DFT results

We ran r²SCAN on ditantalum boride in I4/mcm (no spin) and found that its atomic volume is 13.6 A^3/atom. In the lab, Ta2B (I4/mcm) shows a volume of 13.56 Å³/atom (diffraction).